First-principles data

According to r2SCAN + spin-orbit coupling, n-type carriers in SrC2-II has a Seebeck coefficient at 600 K and a carrier concentration of 1e+18 cm⁻³ of -518 μV K⁻¹, a Seebeck coefficient at 600 K and a carrier concentration of 1e+19 cm⁻³ of -322 μV K⁻¹ and a Seebeck coefficient at 600 K and a carrier concentration of 1e+20 cm⁻³ of -142 μV K⁻¹.

At the r2SCAN + spin-orbit coupling level, n-type carriers in K3(SeO4)F (space group No. 140) shows a maximum power factor divided by relaxation time at 300 K of 3.3 ×10¹⁰ W/(m K² s), a maximum power factor divided by relaxation time at 600 K of 8.8 ×10¹⁰ W/(m K² s) and a maximum power factor divided by relaxation time at 900 K of 15 ×10¹⁰ W/(m K² s).

At the MACE-MPA-0 (machine-learned potential) level, BaPb2 (space group No. 164) shows a lowest zone-center optical phonon frequency (negative if imaginary) of 75.87 cm⁻¹.

According to MACE-MPA-0+D3(BJ) (machine-learned potential), BiSBr (space group No. 11) has a lowest zone-center optical phonon frequency (negative if imaginary) of 39.95 cm⁻¹.

At the r2SCAN meta-GGA level, Sc2RuGa8 (space group P4/mmm) shows a scandium 3d occupation number per atom of 2.1, a barycentre of the filled part of the Sc 3d band referenced to the Fermi energy of -2.27 eV, a ruthenium 4d occupation number per atom of 7.6, a barycentre of the filled part of the Ru 4d band referenced to the Fermi energy of -2.56 eV, a gallium 4s occupation number per atom of 1.1 and a barycentre of the filled part of the Ga 4s band referenced to the Fermi energy of -6.61 eV.

According to r2SCAN+rVV10, AgInSbSe4 (space group No. 74) has an Ag 4d partial density of states at the Fermi level per eV per Ag atom of 0.11, an In 5s partial density of states at the Fermi level per eV per In atom of 0.006, an In 5p partial density of states at the Fermi level per eV per In atom of 0.014, a Sb 5s partial density of states at the Fermi level per eV per Sb atom of 0.48, a Sb 5p partial density of states at the Fermi level per eV per Sb atom of 0.034 and a Se 4p partial density of states at the Fermi level per eV per Se atom of 0.45.

At the rVV10 level, ZrS3 (space group No. 11) (+1.5% uniaxial strain along [010]) shows a calculated bandgap energy of 1.3 eV. In the lab, unstrained ZrS3 (ZrSe3 type, P21/m) shows an optical gap of 2.2 eV (optical absorption).

According to DFT (PBEsol), Fr2NaInF6(110) (space group No. 225) (6.4 Å film) has a γ_surf of 0.3 J/m2.

At the r2SCAN meta-GGA level, Sc2MgNi2 (space group P4/mbm) shows a scandium 3d occupation number per atom of 2.0, a barycentre of the filled part of the Sc 3d band referenced to the Fermi energy of -1.94 eV, a nickel 3d occupation number per atom of 8.9 and a barycentre of the filled part of the Ni 3d band referenced to the Fermi energy of -1.95 eV.

According to r2SCAN meta-GGA, GaAl3O6 (space group P-1) has an axial thermal expansivity (1/a)(da/dT) at 300 K of 5.1 ×10⁻⁶ K⁻¹, a b-axis CTE at 300 K of 6.0 ×10⁻⁶ K⁻¹ and a c-axis CTE at 300 K of 3.2 ×10⁻⁶ K⁻¹.

According to r2SCAN + spin-orbit coupling, KNO3-IV has a spin splitting ΔE_VB of 0.00 meV, a spin-splitting coefficient α_VB of 0.00 eV Å, a conduction band spin-splitting energy of 0.00 meV and a coefficient α of the linear-in-k spin splitting in the conduction band of 0.00 eV Å.

At the r2SCAN meta-GGA level, Sc3FeAl3Sn2 (space group No. 189) shows a magnitude of m_s(Fe) with SOC of 1.52 μ_B.

At the r2SCAN meta-GGA level, Ta5Mo (space group No. 123) shows a density of states at the Fermi level with spin-orbit coupling of 1.05 per eV per atom.

At the PET-OMat-S (machine-learned potential) level, WCo3 (space group I4/mmm) shows a volume of 12 A^3/atom. In experiments on WCo3 (P63/mmc), the volume is 11.69 Å³/atom (diffraction).

According to r2SCAN meta-GGA, Ba3Al(BO3)3 (space group R-3) has a distance to the convex hull of 2 meV/atom, an energy of cohesion of 6.40 eV per atom and a crystallographic density D_x of 4.96 g/cc.

At the r2SCAN+U level, Cs2MnF6 (space group Fm-3m) shows a mean Bader charge on cesium atoms of 0.94 e, a mean Bader charge on manganese atoms of 2.25 e and a mean Bader charge on fluorine atoms of -0.69 e.

According to r2SCAN+D3(BJ)-ATM, Rh2O3(II)-type Ga2O3(010) (5.0 Å film) has an E_vac − E_VBM of 6.8 eV.

At the r2SCAN+rVV10 level, the Mössbauer hyperfine parameters of 119Sn in PaSnBr6 (space group No. 12) shows a Sn isomer shift relative to CaSnO3 or SnO2 of 4.19 mm/s, a Sn Mössbauer ΔE_Q of -0.40 mm/s, a V_zz(Sn) of 4.61 ×10²¹ V/m² and a η_Q(Sn) of 0.48.

According to r2SCAN+rVV10, amorphous Si83Al17 oxynitride with 5% N (remark: a learned potential made the glass) has a mass density ρ_m of 2.42 g/cc.

According to HSE06+BSE, CSe2 (space group No. 136) has a lowest direct exciton binding energy of 2.221 eV and a lowest dipole-allowed exciton energy of 2.583 eV.

At the PET-OMAD-S (machine-learned potential) level, KRbBi2S4 (space group C2) shows a lowest zone-center optical phonon frequency (negative if imaginary) of 45.19 cm⁻¹.

At the rev-vdW-DF2 level, a 2D slab of HfBiTe (remark: doubtful) shows an electron work function of 4.8 eV.

At the r2SCAN+rVV10 shifted to the HSE06 gap level, AuSnAsTe3 (space group No. 11) shows a long-wavelength index of refraction of 5.52, a high-frequency relative permittivity of 30.5, a refractive index at 589 nm of 4.41, a Δn (long-wavelength limit) of 1.497, a double refraction for 589 nm light of 0.964 and a direct optical absorption onset E_onset at 1 μm⁻¹ of 1.04 eV.

At the r2SCAN meta-GGA level, SrNi2P (space group No. 166) shows a mean interband ε″ (800–2500 nm) of 9.3.